Simulation summary

Crystal	Symmetry	Case	Functional	Remark	Result	observed
monoclinic ordered In₀.₅Ga₀.₅AlO₃	C2/c	-	DFT-r2SCAN	-	highest polar longitudinal frequency 915 cm-1	-
triclinic Ag₂AlAsS₄	P1	-	DFT-r2SCAN	-	highest polar longitudinal frequency 526 cm-1	-
rhombohedral Rb₄Ac₃PuS₈	R-3m	-	r2SCAN+rVV10	-	electron mass (in the ab plane) 8.7 m_e	-
monoclinic RbZn(HSeO₃)₂Cl	P2/c	vacant rubidium site (Va_Rb)	r2SCAN with HSE06 band edges	further charges may be stable	transition level above valence band (0/-1) 1.28 eV; transition level below conduction band (0/-1) 4.62 eV	-
CsNa4Cu3F12	Im-3	-	DFT-HSE06	-	sizes of the largest moments within atomic spheres (Cu) 0.61 μB	-
hexagonal BaNbO₃(10-11) slab	P6₃/mmc	BaO-terminated, with Nb beneath, from the bulk band edges	DFT-HSE06	-	surface ionization energy 2.80 eV	-
KY(TeO3)2	Pnma	-	HSE06+D3	-	theoretical band gap 4.08 eV	-
La4In3Sn	Pmm2	-	DFT-r2SCAN	-	resistivity times mean free path along worst axis 69.0 ×10⁻¹⁶ Ω m²; spin polarisation of current 40 %	-
monoclinic V₂(PO₄)₃	P2₁/c	-	r2SCAN+U	-	electron mass (along b) 13 m_e; electron mass (at 10° from a) 16 m_e; electron mass (at 10° from the normal to the ab plane) 18 m_e	-
Mg7Au2	P-3m1	-	DFT-r2SCAN	-	elastic constant (C11) 98.8 GPa; elastic constant (C12) 63.6 GPa; elastic constant (C13) 23.0 GPa; elastic constant (C33) 101 GPa; elastic constant (C44) 18.8 GPa; elastic constant (C14) 8.0 GPa	-
Mg2Pd2In	R-3m	-	DFT-r2SCAN	-	unscreened plasma energy of free electrons 6.98 eV; least unscreened plasma energy over polarisations 5.52 eV; lowest plasmon 11.90 eV; plasmonic quality −ε1/ε2 at 633 nm 1.4; sunlight absorbed by an opaque piece 32 %; daylight through a 10 nm film 53 %	-
monoclinic ordered ZrSe₀.₅Te₀.₂₅S₁.₂₅	Cm	-	vdW-DF-cx	doubtful: it includes the strain energy of another functional's geometry	energy of mixing from Zr2SeTe3 and Zr2SeS3 in the Pm structure 10.91 meV/atom	-
monoclinic Ca₂IrSb₂	C2/m	-	r2SCAN+rVV10	-	permittivity at 633 nm (ε1) 5.3; permittivity at 633 nm (ε2) 10	-
Mg4Pt3Ag	R-3m	-	DFT-r2SCAN	-	shear modulus 24.8 GPa; Young's modulus 69.4 GPa; Poisson ratio 0.40; density 10.2 g/cm³; hydrostatic bulk modulus 114 GPa; universal anisotropy index 38	-
Fe9Al2Pt	P-3m1	-	PET-OMat-S (machine-learned potential)	-	elastic constant C44 35.57 GPa; Poisson's ratio (Hill average) 0.381; longitudinal speed of sound in a polycrystal 4.764 km/s; transverse speed of sound in a polycrystal 2.093 km/s; elastic Debye temperature 303.8 K	-
Li4Ni3Fe3Sn2O16	Cm	-	r2SCAN+U	-	electrons per atom (filled shells, Ni 3d) 8.0; band centre from the valence band top (filled shells, Ni 3d) -4.03 eV; electrons per atom (filled shells, Fe 3d) 5.6; band centre from the valence band top (filled shells, Fe 3d) -6.13 eV; electrons per atom (filled shells, Sn 5s) 0.6; band centre from the valence band top (filled shells, Sn 5s) -7.09 eV	-
tetragonal SrLa₄Mg₅	P4/mmm	-	DFT-r2SCAN	-	resistivity times mean free path along worst axis 32.4 ×10⁻¹⁶ Ω m²; spin polarisation of current -2 %	-
tetragonal LaAgTiO₄	P4/nmm	at p = 9 GPa	DFT-r2SCAN	-	lattice constant a 3.666 Å; lattice constant c 13.09 Å; density 6.772 g/cm³; mean distance to the nearest neighbour 2.042 Å	LaAgTiO4 (P4/nmm) at ambient pressure: a = 3.747, c = 13.275 Å (diffraction)
Ti2RuZn	P4/mmm	+1% uniaxial strain along [001]	DFT-PBEsol	-	lowest optical phonon at the zone centre (negative if imaginary) 154.8 cm⁻¹	-
chromium vanadate-III	-	temperature: 300 K	r2SCAN+U	-	frequency below which heat is carried (50%) 98 cm-1; frequency below which heat is carried (90%) 246 cm-1	-
orthorhombic CuMg₁₄CoO₁₆	Pmmm	-	r2SCAN+U	-	energy above hull 17 meV/atom; density 4.00 g/cm³	-
tetragonal Ta₂Co₂RuIrZn₂	P-4m2	-	DFT-r2SCAN	-	mean Bader charge (Ta) 1.35 e; mean Bader charge (Co) -0.28 e; mean Bader charge (Ru) -1.07 e; mean Bader charge (Ir) -1.55 e; mean Bader charge (Zn) 0.25 e	-
ScMgPd14	P4/mmm	-	DFT-r2SCAN	-	permittivity at 633 nm (ε1) -9.7; permittivity at 633 nm (ε2) 20	-
monoclinic LiAg₃Ru₂O₆	C2/m	aluminum atom occupying a ruthenium lattice site (Al_Ru), 1 in every 6 substituted	DFT-PBEsol	doubtful: two programs disagree under PBEsol	density of states within about 0.4 eV of the Fermi level 0.384 states/eV per atom; net spin moment of the cell 10.98 μB; largest spin moment on one atom 1.313 μB	-